1. Ba₂PtBi₂ (space group C2/m, #12): r2SCAN+rVV10 energy above the convex hull 52 meV/atom, cohesive energy 4.05 eV per atom, electronic density of states at the Fermi level N(EF) 0.41 per eV per atom, unenhanced Sommerfeld coefficient γ 4.85 mJ/(mol K²), density ρ 8.75 g cm⁻³, DFT+SOC formation energy -0.894 eV per atom
2. spinel Y₂ZnS₄: r²SCAN phonon entropy at 50 K 18.9 J/(mol K), phonon entropy at 100 K 65.1 J/(mol K), phonon entropy at 200 K 150.5 J/(mol K), phonon entropy at 298 K 212.8 J/(mol K), phonon entropy at 600 K 329.0 J/(mol K), phonon entropy at 1000 K 417.2 J/(mol K)
3. MgMnCu₄ (space group F-43m, #216): r²SCAN energy above the convex hull 26 meV/atom, cohesive energy 3.49 eV per atom, electronic density of states at the Fermi level N(EF) 0.44 per eV per atom, unenhanced Sommerfeld coefficient γ 6.18 mJ/(mol K²), density ρ 6.83 g cm⁻³
4. hcp K (space group P6₃/mmc, #194): r²SCAN entropy (298.15 K) 61.53 J/(mol K) [measured: K (Im-3m): standard entropy = 64.7 J/(mol K) (298.15 K, evaluated compilation)]
5. Ca₂SnBi₆ (space group C2/m, #12): r2SCAN+rVV10 energy above the convex hull 103 meV/atom, cohesive energy 2.90 eV per atom, electronic density of states at the Fermi level N(EF) 0.39 per eV per atom, unenhanced Sommerfeld coefficient γ 8.28 mJ/(mol K²), density ρ 8.68 g cm⁻³, DFT+SOC formation energy -0.339 eV per atom
6. NbVIr₂ (space group P4/mmm, #123): PBEsol+DMFT linear specific heat coefficient γ 11.724 mJ/(mol K²)
7. W₄Mn₅Cr₃Ge₂Si₂ (space group Fmm2, #42): PBEsol+DMFT linear specific heat coefficient γ 49.63 mJ/(mol K²)
8. CaMgIn (space group P-62m, #189): r²SCAN energy above the convex hull 0.0 meV/atom, cohesive energy 2.49 eV per atom, electronic density of states at the Fermi level N(EF) 0.25 per eV per atom, unenhanced Sommerfeld coefficient γ 1.77 mJ/(mol K²), density ρ 3.69 g cm⁻³
9. CsF₂ (space group I4/mmm, #139): r²SCAN heat capacity at 50 K and constant volume 36.9 J/(mol K), heat capacity at 100 K and constant volume 56.7 J/(mol K), heat capacity at 200 K and constant volume 67.8 J/(mol K), heat capacity at 298 K and constant volume 71.1 J/(mol K), heat capacity at 600 K and constant volume 73.8 J/(mol K), heat capacity at 1000 K and constant volume 74.4 J/(mol K)
10. NiSe₂Cl (space group C2/m, #12): r2SCAN+rVV10 energy above the convex hull 99 meV/atom, cohesive energy 3.36 eV per atom, electronic density of states at the Fermi level N(EF) 0.14 per eV per atom, unenhanced Sommerfeld coefficient γ 1.28 mJ/(mol K²), density ρ 5.25 g cm⁻³
11. AgNi₂TeO₆ (space group P1, #1): r2SCAN+U phonon entropy at 50 K 12 J/(mol K), phonon entropy at 100 K 47 J/(mol K), phonon entropy at 200 K 127 J/(mol K), phonon entropy at 298 K 198 J/(mol K), phonon entropy at 600 K 349 J/(mol K), phonon entropy at 1000 K 471 J/(mol K)
12. In5Te3 (space group Cmcm): r2SCAN+rVV10 energy above the convex hull 114 meV/atom, cohesive energy 2.81 eV per atom, electronic density of states at the Fermi level N(EF) 0.32 per eV per atom, unenhanced Sommerfeld coefficient γ 6.00 mJ/(mol K²), density ρ 6.71 g cm⁻³, DFT+SOC formation energy -0.210 eV per atom
13. Zr₃Ni₄Bi₂Sb₂ (space group I-42m, #121): r²SCAN phonon entropy at 50 K 34 J/(mol K), phonon entropy at 100 K 121 J/(mol K), phonon entropy at 200 K 268 J/(mol K), phonon entropy at 298 K 370 J/(mol K), phonon entropy at 600 K 556 J/(mol K), phonon entropy at 1000 K 694 J/(mol K)
14. Sr₈Sn₂Ge (space group C2/m, #12): r²SCAN energy above the convex hull 95 meV/atom, cohesive energy 2.74 eV per atom, electronic density of states at the Fermi level N(EF) 0.35 per eV per atom, unenhanced Sommerfeld coefficient γ 9.2 mJ/(mol K²), density ρ 3.86 g cm⁻³, DFT+SOC formation energy -0.493 eV per atom
15. LaRuCuB₂ (space group I-4m2, #119): PBEsol+DMFT linear specific heat coefficient γ 5.985 mJ/(mol K²)
16. HoCoGe (space group Pnma, #62): r²SCAN energy above the convex hull 10 meV/atom, electronic density of states at the Fermi level N(EF) 0.84 per eV per atom, unenhanced Sommerfeld coefficient γ 5.91 mJ/(mol K²), density ρ 9.46 g cm⁻³, net magnetic moment excluding 4f moments 0.00 μB per formula unit